Within r2SCAN, an Al-on-Ge substitution in Ca2GeSe4Sn (space group P2/m) (1 in 4) is found to have a lattice parameter along the a axis of 7.229 Å, a b lattice parameter of 4.161 Å, a cell length c of 7.272 Å, a mean distance between the dopant and its 6 nearest neighbours of 2.842 Å and a relative change in mean atomic volume of -0.440 %.
Within r2SCAN, titanium cobalt nickel silicide (TiCo2NiSi2) (space group Pmn21) is found to have a lattice parameter along the a axis of 3.612 Å, a b lattice parameter of 5.813 Å and a cell length c of 6.781 Å.
A S-on-O substitution (2-fold site) in scandium vanadium oxide (Sc2V2O7) (space group C2/m) (7.14% S) was studied in r2SCAN, where its lattice parameter along the a axis equals 6.658 Å, its b lattice parameter equals 8.806 Å, its cell length c equals 5.122 Å, its mean distance between the dopant and its 2 nearest neighbours equals 2.359 Å and its relative change in mean atomic volume equals 4.631 %.
B2 CuZn was studied in PBEsol, where its lattice parameter along the a axis equals 2.908 Å. Experiment gives it a = 2.94 Å (β-brass, CsCl type, 298 K).
Within r2SCAN, Rb substituting for Cs in Cs2ZrBr5I (space group I4mm) (1 in 8) is found to have a lattice parameter along the a axis of 7.877 Å, a cell length c of 11.15 Å, a mean distance between the dopant and its 12 nearest neighbours of 3.914 Å and a relative change in mean atomic volume of -0.676 %.
Pb3SSe2 (space group P-3m1) (+0.75% biaxial strain in the (0001) plane) was studied in r2SCAN, where its lattice parameter along the a axis equals 4.353 Å, its cell length c equals 10.50 Å, its density equals 7.822 g cm⁻³, its ⟨d_NN⟩ equals 3.050 Å, its minimum first-shell distance around S equals 3.013 Å and its distance from S to its farthest first-shell neighbor equals 3.013 Å.
Within HSE06, indium gallium phosphide (In3GaP4) (space group Pmm2) is found to have a lattice parameter along the a axis of 4.089 Å, a b lattice parameter of 8.193 Å, a cell length c of 5.798 Å, a density of 4.600 g cm⁻³, a ⟨d_NN⟩ of 2.464 Å and an average bond length from P to its 4 closest atoms of 2.509 Å.
CaSn intermetallic (space group Cmcm) was studied in PBEsol, where its lattice parameter along the a axis equals 4.742 Å, its b lattice parameter equals 11.45 Å, its cell length c equals 4.327 Å, its density equals 4.491 g cm⁻³ and its ⟨d_NN⟩ equals 3.062 Å. As measured, it has a = 4.81, b = 11.54, c = 4.35 Å (base-centered orthorhombic Cmcm, single crystal, single-crystal X-ray diffraction, on the paper's own axes).
Within r2SCAN, K2MoOCl5 (space group I4mm) is found to have a lattice parameter along the a axis of 7.013 Å, a cell length c of 9.382 Å, a density of 2.644 g cm⁻³, a ⟨d_NN⟩ of 2.478 Å, a minimum first-shell distance around Cl of 2.404 Å and a distance from Cl to its farthest first-shell neighbor of 2.517 Å.
GeH2Rb (space group C2) was studied in r2SCAN, where its lattice parameter along the a axis equals 11.81 Å, its b lattice parameter equals 5.444 Å, its cell length c equals 8.119 Å, its density equals 2.685 g cm⁻³, its ⟨d_NN⟩ equals 1.922 Å and its conventional unit cell angle β equals 130.6 °.
A S-on-Se substitution in francium lithium mercury selenide (FrLiHgSe2) (space group I-4m2) (1 in 10) was studied in r2SCAN, where its lattice parameter along the a axis equals 4.427 Å, its cell length c equals 14.97 Å, its mean distance between the dopant and its 4 nearest neighbours equals 2.584 Å and its relative change in mean atomic volume equals -0.920 %.
S3Se2TeTi3 (space group R3) was studied in r2SCAN+D3(BJ), where its lattice parameter along the a axis equals 6.063 Å, its cell length c equals 18.23 Å, its density equals 4.510 g cm⁻³, its ⟨d_NN⟩ equals 2.475 Å, its minimum first-shell distance around Se equals 2.566 Å and its distance from Se to its farthest first-shell neighbor equals 2.566 Å.
Within PBEsol, CsUTiTe5 (space group Pmma) (+2.4% biaxial strain in the (001) plane) is found to have a lattice parameter along the a axis of 6.212 Å, a b lattice parameter of 8.556 Å, a cell length c of 9.969 Å, a density of 6.623 g cm⁻³, a ⟨d_NN⟩ of 3.029 Å and a minimum first-shell distance around Ti of 2.772 Å. Experiment gives CsUTiTe5 (Pmma) a = 6.13, b = 8.24, c = 10.363 Å (single crystal, 113 K, single-crystal X-ray diffraction, on the paper's own axes).
A Pt-on-Si substitution in wurtz-stannite Cu2MgSe4Si (1 in 4) was studied in HSE06, where its lattice parameter along the a axis equals 7.985 Å, its b lattice parameter equals 6.752 Å, its cell length c equals 6.587 Å, its mean distance between the dopant and its 4 nearest neighbours equals 2.424 Å and its relative change in mean atomic volume equals -0.506 %.
Within HSE06, a Ba-on-Rb substitution in ClIRb (space group P-1) (1 in 10) is found to have a lattice parameter along the a axis of 4.652 Å, a b lattice parameter of 4.640 Å, a cell length c of 12.05 Å, a mean distance between the dopant and its 5 nearest neighbours of 3.081 Å and a relative change in mean atomic volume of -1.007 %.
Within r2SCAN, a Te-on-I substitution (6-fold site) in AgHgIS (space group Pmma) (1 in 8) is found to have a lattice parameter along the a axis of 9.964 Å, a b lattice parameter of 4.657 Å, a cell length c of 10.18 Å, a mean distance between the dopant and its 6 nearest neighbours of 3.164 Å and a relative change in mean atomic volume of -1.173 %.